Compound; Symmetry; Theory; Estimated ΔE_Stokes(Ce³⁺) [eV]; est. emission FWHM per band (Ce³⁺ doublet, 300 K) [meV]
rhombohedral LaYI₃Br₃; R3; an estimate of Ce³⁺'s light (PBEsol ΔSCF and a learned potential's force constants); 0.15; 149
triclinic Gd₂Si₂O₇; P-1; an estimate of Ce³⁺'s light (r2SCAN+U ΔSCF and a learned potential's force constants); 0.33; 234